| crystal | symmetry | functional | result | experiment |
|---|---|---|---|---|
| Bi₄(P₂Se₆)₃ | P2₁/c, monoclinic | r²SCAN+rVV10 | volume per atom 26.9 Å³ per atom | Bi4(P2Se6)3 (P-1): volume 26.32 Å³/atom (293 K, diffraction) |
| V₂MnIr₂CuAl₂ | P4̄m2, tetragonal | r2SCAN | total DOS at the Fermi energy calculated with SOC 0.43 per eV per atom; atomisation energy per atom including spin-orbit effects 5.08 eV per atom | - |